Crystal, Symmetry, Case, Method, Result, measured
SrRuIrP₂, "I4̄m2, tetragonal", -, r2SCAN, hull distance 17 meV atom⁻¹; cohesive energy of the solid 5.42 eV atom⁻¹; DOS at E_F 0.30 per eV per atom; γ_bare 3.50 mJ/(mol K²); density 7.87 g/cc; heat of formation with spin-orbit effects included -1.013 eV atom⁻¹, -
HfCrAl4, Pmma, -, PBEsol+DMFT, Sommerfeld parameter γ 31.476 mJ/(mol K²), -
Zr₆CrSb₂, "P6̄2m, hexagonal", "-1.5% uniaxial strain along [1-100], other dimensions held", PBEsol+DMFT, Sommerfeld parameter γ 17.676 mJ/(mol K²), -
BaNi₃, "R3̄m, rhombohedral", -, r2SCAN, hull distance 32 meV atom⁻¹; cohesive energy of the solid 3.98 eV atom⁻¹; DOS at E_F 0.64 per eV per atom; γ_bare 6.04 mJ/(mol K²); density 6.77 g/cc, -
Cs(H₂S)(SeH), "Cm, monoclinic", -, "a learned potential, harmonic, at constant volume, on a structure that the potential relaxed and DFT didn't", harmonic phonon heat capacity at 298 K calculated with a machine-learned potential 106.2 J/(mol K), -
C₄H₈Cl₂NpO₃, "C2/c, monoclinic", -, r2SCAN+rVV10, vibrational contribution to the entropy at 50 K 41 J/(mol K); vibrational contribution to the entropy at 100 K 101 J/(mol K); vibrational contribution to the entropy at 200 K 196 J/(mol K); vibrational contribution to the entropy at 298 K 268 J/(mol K); vibrational contribution to the entropy at 600 K 441 J/(mol K); vibrational contribution to the entropy at 1000 K 607 J/(mol K), -
ordered Hg₀.₅Zn₀.₅S, "I4̄2d, tetragonal", -, r2SCAN, Cv (T = 50 K) 17.2 J/(mol K); Cv (T = 100 K) 29.6 J/(mol K); Cv (T = 200 K) 42.0 J/(mol K); Cv (T = 298 K) 46.0 J/(mol K); Cv (T = 600 K) 48.8 J/(mol K); Cv (T = 1000 K) 49.6 J/(mol K), -
Pd8Al2Si, C2/m, -, r2SCAN, hull distance 38 meV atom⁻¹; cohesive energy of the solid 4.71 eV atom⁻¹; DOS at E_F 0.32 per eV per atom; γ_bare 8.2 mJ/(mol K²); density 9.53 g/cc, -
V3Se, I-42m, -, PBEsol+DMFT, Sommerfeld parameter γ 15.184 mJ/(mol K²), -
Li₂RhO₃ (lithium rhodate(IV)), "Fddd, orthorhombic", -, r2SCAN, hull distance 0.0 meV atom⁻¹; cohesive energy of the solid 4.44 eV atom⁻¹; DOS at E_F 0.42 per eV per atom; γ_bare 6.00 mJ/(mol K²); density 5.16 g/cc, -
Ti₃CdC₂, "P6₃/mmc, hexagonal", "element: Cd, at: M", "r2SCAN, harmonic", "upper-to-lower edge frequency ratio of the lowest phonon band gap (r2SCAN, 1 if no gap) 1.41; zero-point energy (r2SCAN) 66.3 meV atom⁻¹; entropy of lattice vibrations at 298 K at the r2SCAN level 118.8 J/(mol K); r2SCAN minimum phonon frequency at M (imaginary modes shown as negative) 77 cm⁻¹; average vibrational frequency of Cd (r2SCAN) 96 cm⁻¹; Cd-sublattice mean force constant at the r2SCAN level 66 N/m", -
LaCuSe₂, "C2/m, monoclinic", -, r2SCAN, lowest ω_opt(Γ) (< 0 if imaginary) 51.04 cm⁻¹; average linear thermal expansion coefficient at 300 K 13.79 ppm/K; Grüneisen γ(300 K) 1.395; C_P(T = 300 K) 98.24 J/(mol K); entropy S at T = 298.15 K 161.72 J/(mol K), -
Ba₆Cd₂In, "Fmmm, orthorhombic", -, r2SCAN, hull distance 6 meV atom⁻¹; cohesive energy of the solid 2.18 eV atom⁻¹; DOS at E_F 0.83 per eV per atom; γ_bare 17.64 mJ/(mol K²); density 4.50 g/cc, -
SrScPt₂Cu, "I4̄m2, tetragonal", -, r2SCAN, hull distance 63 meV atom⁻¹; cohesive energy of the solid 5.04 eV atom⁻¹; DOS at E_F 0.51 per eV per atom; γ_bare 5.95 mJ/(mol K²); density 9.46 g/cc; heat of formation with spin-orbit effects included -0.793 eV atom⁻¹, -
PrCuGe₂, "Cmcm, orthorhombic", -, r2SCAN, hull distance 0.0 meV atom⁻¹; DOS at E_F 0.22 per eV per atom; γ_bare 2.08 mJ/(mol K²); density 7.42 g/cc, -
NaCl-type tin arsenide, -, spin-orbit: if heavy, "Eliashberg theory (on r2SCAN's linear response, with PBEsol's spin-orbit correction)", "T_c from the isotropic Eliashberg equations using r2SCAN with any SOC correction applied 1.8 K; r2SCAN superconducting critical temperature from the anisotropic Eliashberg equations with any spin–orbit coupling (SOC) correction applied 1.8 K; electron-phonon coupling parameter λ_el-ph 0.56; logarithmically averaged phonon energy ħω_log 13.5 meV; γ (r2SCAN, with SOC correction if any) 2.28 mJ/(mol K²); clean-limit λ_L (r2SCAN, SOC-corrected where applicable) 28 nm", "electron–phonon coupling constant = 0.62 (by McMillan's formula, from transport and heat capacity measurements), Sommerfeld coefficient = 2.66 mJ/(mol K²) (from 0.4 to 6 K, by thermal relaxation calorimetry, on a crystal)"
YScSb₂, "R3̄m, rhombohedral", -, PET-OMAD-S (machine-learned potential), entropy S at T = 298.15 K 150.40 J/(mol K), -
gasparite-(La) (lanthanum arsenate) (LaAsO4), -, -, r2SCAN, Cv (T = 50 K) 22.8 J/(mol K); Cv (T = 100 K) 55.2 J/(mol K); Cv (T = 200 K) 92.4 J/(mol K); Cv (T = 298 K) 112.2 J/(mol K); Cv (T = 600 K) 136.8 J/(mol K); Cv (T = 1000 K) 144.6 J/(mol K), -
Ba₃Bi₂ZnO₉, "P3̄m1, trigonal", -, r2SCAN, hull distance 0.0 meV atom⁻¹; cohesive energy of the solid 4.50 eV atom⁻¹; DOS at E_F 0.09 per eV per atom; γ_bare 3.3 mJ/(mol K²); density 7.76 g/cc; heat of formation with spin-orbit effects included -1.922 eV atom⁻¹, -
Cu2Al, Cmcm, -, r2SCAN, hull distance 14 meV atom⁻¹; cohesive energy of the solid 4.01 eV atom⁻¹; DOS at E_F 0.23 per eV per atom; γ_bare 1.65 mJ/(mol K²); density 6.90 g/cc, -
Ti₃IrTe₈, "R3̄m, rhombohedral", -, r2SCAN+rVV10, hull distance 62 meV atom⁻¹; cohesive energy of the solid 4.18 eV atom⁻¹; DOS at E_F 0.37 per eV per atom; γ_bare 10.3 mJ/(mol K²); density 6.82 g/cc; heat of formation with spin-orbit effects included -0.640 eV atom⁻¹, -
Cu2Ge2AsP3, C2, -, r2SCAN, hull distance 57 meV atom⁻¹; cohesive energy of the solid 3.64 eV atom⁻¹; DOS at E_F 0.50 per eV per atom; γ_bare 9.44 mJ/(mol K²); density 4.76 g/cc, -
PaHSI, "R3m, rhombohedral", -, r2SCAN+rVV10, hull distance 13 meV atom⁻¹; cohesive energy of the solid 4.69 eV atom⁻¹; DOS at E_F 0.44 per eV per atom; γ_bare 4.16 mJ/(mol K²); density 6.90 g/cc; heat of formation with spin-orbit effects included -1.260 eV atom⁻¹, -
MnRuIr4, P2/m, -, PBEsol+DMFT, Sommerfeld parameter γ 30.840 mJ/(mol K²), -